| formula | space group | system | method | cell volume per atom [Å3/atom] | measured |
|---|---|---|---|---|---|
| AuBiS2 | R-3m | - | SCAN+rVV10 | 28.0 | - |
| TiSn3O8 | Immm | under biaxial strain of -1% in the (001) plane | rigid-ion Morse (force field) | 11.4 | - |
| Ga4PAsSb2 | Pmm2 | +1.5% uniaxial strain along [010] | GGA-PBEsol | 25.0 | - |
| Sr2Ag4In3 | Cmce | - | r²SCAN | 24.5 | - |
| K3TaO4 | Fmm2 | - | r²SCAN | 18.7 | - |
| La2Cu2O5 | C2/m | - | r²SCAN | 14.1 | La2Cu2O5 (Pbam): volume = 12.53 Å³/atom (diffraction) |
| CAl4Cl6O | R3m | 2 GPa | PET-MAD-S 1.6+D3(BJ) (machine-learned potential) | 23.3 | - |
| Na3OsBr8 | C222 | - | r²SCAN+rVV10 | 29.7 | - |
| AuZnGa | P-62m | - | PET-OMat-S (machine-learned potential) | 17.3 | - |
| Au3IrOF4 | P1 | - | r²SCAN | 14.3 | - |
| Ti10Ga6C | P-31m | - | r²SCAN | 15.6 | - |
| CuAgGaBO4 | I-4 | - | HSE | 10.5 | - |
| CrO2Cl2 | P21 | 1 GPa | HSE06+D3 | 20.6 | - |
| TaMo2S5Se | P3m1 | - | HSE06+D3(BJ) | 17.4 | - |
| Pt3AuPd2Cu6 | I4mm | under biaxial strain of -1.5% in the (100) plane | EAM (force field) | 13.1 | - |
| K2PbSnAs2 | P3m1 | - | r²SCAN | 32.5 | - |